Calculated properties

TiTaO4 [Pc, No. 7] by r2SCAN+U => shear modulus of elasticity 80.9 GPa, Young's modulus 215 GPa, lateral contraction ratio ν 0.33, theoretical density 7.18 g cm⁻³, inverse volume compressibility 205 GPa, universal anisotropy factor A_U 0.44
BaB2O4 (BBO) [Imma, No. 74] by r²SCAN => hole effective mass along the a axis 1.0 m₀, m_h* (∥ c) 4.6 m₀, effective mass of holes in the b direction 7.7 m₀
Ga2AsSe4 [P4/nnc] by r2SCAN+rVV10 => hull distance 43 meV per atom, cohesion energy 3.33 eV/atom, theoretical density 5.06 g cm⁻³
BaPb5S6 [C2/m, No. 12] by r2SCAN shifted to the HSE06 gap with spin–orbit coupling => n(589 nm) at 49° from the a axis 4.14, 589 nm refractive index for polarization 30° off the c-axis 4.25, n_b(589 nm) 4.36
Dy3Ni6Ga2 [Im-3m] by r²SCAN => upper limit of the phonon spectrum 268 cm-1, mean phonon frequency 150 cm-1, Θ_D from the first moment of the phonon DOS 287 K, maximum phonon gap 0 cm-1, zero-point vibrational energy (ZPVE) 27.8 meV per atom, specific heat c_v at 298 K 0.267 kJ/(kg K)
PbTiO3 (PTO) [P21/m, No. 11] by r²SCAN => dimensionless Fröhlich coupling strength for electrons 3.89, stabilisation energy of the electron polaron 212 meV, Frohlich coupling strength for holes 4.35, polaron binding energy E_p (holes) 245 meV, h⁺ polaron eff. mass 8.5 m₀, average energy of the polar longitudinal-optic modes 52 meV
Mg2HgZnS4 [I-42m], (102) surface, ending in Mg2HgZnS4 over Mg2HgZnS4 by r²SCAN => isotropic surface stress f (tensile positive) 0.1 N/m
Zr5Al2C3 [R-3m, No. 166] by r²SCAN => plasma energy ħω_p 3.5 eV, RMS Fermi speed 0.54 ×10⁶ m/s, spin-summed Fermi-level DOS 0.27 per eV per atom, λ_ep 0.35, transport electron-phonon coupling constant 0.39, phonon energy at which the cumulative transport electron-phonon coupling reaches half its total 15 meV
LiH2PO2 [C2/m] by r2SCAN+rVV10 => mean Li Bader volume 3.0 Å3, mean H Bader volume 10.9 Å3, mean P Bader volume 4.9 Å3, mean O Bader volume 20.0 Å3
BiNbO4 [P-1], Gd substituting for Bi (6-fold site), 1 in 4 by DD-r2SCANH => computed largest eigenvalue gap in the neighborhood of the Fermi level 4.065 eV, computed gap between the highest occupied and lowest unoccupied levels 4.065 eV, total magnetic moment per cell 7 Bohr magnetons, max. atomic spin moment m_s 6.939 Bohr magnetons [experiment: undoped BiNbO4 (P-1): band gap 3.36 eV (powder, diffuse reflectance)]
NbPd3In2 [P4/mmm, No. 123] by r²SCAN => formation enthalpy -0.43 eV/atom
ZnTe (zinc telluride) [P6422, No. 181], under biaxial strain of -1.2% in the (11-20) plane by Stillinger-Weber (force field) (remark: doubtful: it relaxed to a cell whose proportions differ from the given one's by over 8%) => volume 26.9 Å³ per atom [experiment: unstrained ZnTe (F-43m): volume 28.22 Å³/atom (diffraction)]
Hf3CuBi [C2/m, No. 12] by r²SCAN => DOS at the Fermi level (SOC included) 0.77 per eV per atom
K2AgGeCl5 [Cmc21, No. 36] by r2SCAN+rVV10 => computed direct band gap 3.15 eV
ZrRh6Si4 [P-6m2, No. 187] by r²SCAN => computed energy band gap 0.00 eV
AuZn2Ag [P4/mmm, No. 123] by SCAN => formation enthalpy -0.15 eV/atom